Computed values

Compound & Space group & System & Theory & Remark & Result & experiment \\
\hline
Rb2NaGdF6 & Fm-3m & - & DFT-r2SCAN & - & field gradient Vzz (Rb) 0.00 ×10²¹ V/m²; field gradient Vzz (Na) 0.00 ×10²¹ V/m²; field gradient Vzz (Gd) 0.00 ×10²¹ V/m²; field gradient Vzz (F) 0.029 ×10²¹ V/m²; field gradient's asymmetry (F) 0.00 & - \\
monoclinic K$_{2}$SrAcO$_{4}$ & P2/m, no. 10 & - & DFT-r2SCAN & - & site moments (Ac) 0.07 μB & - \\
tetragonal Tl$_{6}$SeI$_{4}$ & P4/mnc, no. 128 & - & r²SCAN+rVV10 & - & bulk over shear modulus 1.51; longitudinal sound speed 2.02 km/s; transverse sound speed 1.20 km/s; mean sound speed 1.33 km/s; Debye temperature 119 K; minimum lattice thermal conductivity 0.22 W/(m K) & - \\
tetragonal SrLiSeF & P4/nmm, no. 129 & - & PET-MAD-S 1.6 (machine-learned potential) & - & bulk modulus 45 GPa & - \\
hexagonal CsRbMn$_{2}$Cl$_{6}$ & P6$_{3}$/mmc, no. 194 & - & r²SCAN+U+rVV10 & - & mean Bader basin volume (Cs) 35.8 Å³; mean Bader basin volume (Rb) 28.6 Å³; mean Bader basin volume (Mn) 11.0 Å³; mean Bader basin volume (Cl) 30.1 Å³ & - \\
hexagonal NiCo$_{5}$Ge$_{3}$ & P6$_{3}$/mcm, no. 193 & at a pressure of 6 GPa & MS-B86bl & - & density of states within about 0.4 eV of the Fermi level 0.759 states/eV per atom; spin polarisation near the Fermi level -5.47 %; largest spin moment on one atom 1.096 μB & - \\
PrMnRhSi2 & I-4m2 & - & PBEsol+DMFT at 600 K with a fixed double counting & 4f levels left out; 4f moments left out & magnetic ions' share of the states at the poorer edge of the gap by DMFT, taken as 0 if there is no gap or a wide band sets it 0.00 %; mean lasting moment of the Mn atoms by DMFT 2.88 μB & - \\
orthorhombic Y$_{3}$BS$_{6}$ & Cmc2$_{1}$, no. 36 & - & r²SCAN shifted to the HSE06 gap & - & onset of direct absorption at 1 per μm 3.12 eV; calculated onset above band gap 0.24 eV; onset of direct absorption at 10 per μm 3.53 eV; direct absorption at 589 nm 0.00 per μm; efficiency of an ideal solar cell 0.5 μm thick by direct absorption 3.6 % & - \\
NaCrSi2O6 & C2/c & - & PBE0 & - & spin moment of Cr 2.43 μB & ordered moment 2.3 μB (for Cr) \\
hexagonal Hf$_{6}$CrSn$_{2}$ & P$\bar{6}$2m, no. 189 & - & MACE-MPA-0 (machine-learned potential) & - & elastic constant C44 72.78 GPa; Poisson's ratio (Hill average) 0.292; longitudinal speed of sound in a polycrystal 3.749 km/s; transverse speed of sound in a polycrystal 2.033 km/s; elastic Debye temperature 245.3 K & - \\
crystalline Hf$_{3}$WC$_{4}$/a-Al$_{2}$O$_{3}$, interfacial oxygen 2 nm⁻² & - & - & DFT-r2SCAN & a learned potential made the glass & work function of the parted electrode 5.279 eV; unrelaxed work of separation 3.057 J/m² & - \\
cubic LiRhO$_{2}$ & - & p-type conduction & r²SCAN + SOC & The undoped crystal's own electrons and holes change the coefficient by 10 μV/K or more up to 10¹⁸ per cm³ at 900 K, and the second set's often at heavier doping and lower temperature too. Those values hang on the gap, and on giving electrons and holes the same relaxation time. r2SCAN usually makes a gap too narrow. HSE06 gives these bands a gap of 3.38 eV; The holes are so heavy that they may hop rather than move in bands, which the calculation assumes & highest power factor over relaxation time (300 K) 13 ×10¹⁰ W/(m K² s); highest power factor over relaxation time (600 K) 14 ×10¹⁰ W/(m K² s); highest power factor over relaxation time (900 K) 13 ×10¹⁰ W/(m K² s) & - \\